TiRuAl2 (space group F-43m)
functional: SevenNet-0 (machine-learned potential)
volume: 14.7 Å³/atom

ThNCl (thorium nitride chloride) (space group P4/nmm), temperature: 300
functional: Boltzmann equation in PBEsol
mean lattice thermal conductivity at 300 K by the Boltzmann equation in PBEsol: 7.85 W/(m K)

ordered Ge1.5SnSi0.5N4 (space group C2)
functional: PBEsol
formation energy: -0.15 eV/atom

Cs2PbF4 (space group Aea2)
functional: r2SCAN
magnetic moment: 0.00 μB/atom

LuAu (space group Cmcm)
functional: PBE
density: 13.55 g/cm³
energy above competing phases: -84 meV/atom
cohesive energy: 4.48 eV/atom
states at Fermi level: 0.71 per eV per atom

4H-SiC crystal grown in hydrogen (10^−3 bar, 2200 °C, anion share 1) with Al incorporated at 10^20.25 cm⁻³ and then heat-treated at 1250 °C
functional: HSE06 defect energies in mass action
remark: hydrogen from H2 or its compound with the anion, whichever gives it the lower chemical potential
log10 of the holes per cm³: 19.29
supersaturation: -0.0486 eV

zinc-blende ZnS (space group F-43m), strained +2.25% in shear between [001] and [110]
functional: HSE06@PBE
theoretical smallest direct gap: 3.347 eV
measured: unstrained ZnS (zincblende, F-43m): band gap = 3.7 eV (300 K)

KHCO2 (potassium methanoate) (space group Imm2)
functional: HSE06
theoretical least direct gap: 6.86 eV

Ta2AsP (space group P-6m2)
functional: PET-MAD-S 1.6 (machine-learned potential)
lowest optical phonon at the zone centre (negative if imaginary): 142.2 cm⁻¹

Cs2PdF6 (space group Fm-3m)
functional: r2SCAN
formation energy: -2.36 eV/atom

Ti2AgCu(110) surface (space group P4mm), 4.5 Å slab
functional: PBE
work function: 4.15 eV

KLiZnO2 (space group I-4m2)
functional: the Bethe-Salpeter equation (on r²SCAN's bands)
binding energy of the lowest singlet exciton by the Bethe-Salpeter equation: 0.531 eV
height of the first bright exciton above the lowest singlet: 0.000 meV
separation of the lowest singlet from the first that isn't dark: 0.000 meV
total oscillator strength of the first bright exciton: 0.51 per nm³
best-polarised oscillator strength of the first bright exciton: 1.5 per nm³
height of the lowest singlet exciton above the lowest triplet: 234.4 meV

BaYAgO3 (space group C2/m)
functional: r2SCAN
volume: 16.0 Å³/atom

PbGe2O6 (space group P312)
functional: r2SCAN
density: 7.90 g/cm³
energy above competing phases: 274 meV/atom
cohesive energy: 4.34 eV/atom

SrLa4Ti4O15 (space group P321)
functional: PBEsol, of the electrons alone, at long wavelengths
refractive index: 2.488
birefringence: 0.103

Ta9Rh2B8 (space group Immm)
functional: PBE
volume: 12.0 Å³/atom

Cu2ZnI4 (space group I-4)
functional: HSE06
theoretical band gap: 2.93 eV
measured: Cu2ZnI4 (I-42m): band gap = 3.1 eV (film, optical absorption)

NiCu (space group P4/mmm), using the IrCu cell parameters
functional: MACE-MPA-0 (machine-learned potential)
lowest optical phonon at the zone centre (negative if imaginary): 132.5 cm⁻¹

AlBAs2 (space group R3m), pressure: 10 GPa
functional: PBEsol
lattice constant a: 3.545 Å
lattice constant c: 18.24 Å
density: 4.708 g/cm³
mean distance to the nearest neighbour: 2.122 Å
shortest distance from B to its first shell of neighbours: 2.025 Å
longest distance from B to its first shell of neighbours: 2.136 Å

Pt2In (space group P63/mmc), at 20 GPa
functional: r2SCAN
density of states within about 0.2 eV of the Fermi level: 0.257 states/eV per atom

RuNi (space group R-3m), V_Ru^0, 32-atom cell, Ru-rich growth conditions
functional: vdW-DF-cx
remark: doubtful: it includes the strain energy of another functional's geometry
formation energy: 1.93 eV

ScCuAs2 (space group P4/nmm)
functional: a learned potential, harmonic, on a structure that the potential relaxed and DFT didn't
lowest optical phonon at Γ (negative if imaginary) by a learned potential: 83 cm⁻¹
highest phonon at Γ without the LO shift by a learned potential: 238 cm⁻¹
lowest phonon among the waves that double the cell (negative if imaginary) by a learned potential: 41 cm⁻¹
most imaginary phonon (negative, or 0 if there is none) by a learned potential: 0 cm⁻¹
top of the phonon spectrum by a learned potential: 248 cm⁻¹
mean phonon frequency by a learned potential: 165 cm⁻¹

Sc2AlGe (space group Fm-3m)
functional: PBEsol
volume: 18.7 Å³/atom

Li2PdH4 (space group Cmce)
functional: r2SCAN
density: 3.20 g/cm³
energy above competing phases: 4 meV/atom
cohesive energy: 2.72 eV/atom